Simulation summary

With r²SCAN, we obtain for Cd2Y [P6/mmm] a volume of 24.3 Å³ per atom. In experiments on Cd2Y (P-3m1), the volume is 24.09 Å³/atom (diffraction).
With GGA-PBEsol, we obtain for CrV3 [P4/mmm] a volume of 12.4 Å³ per atom.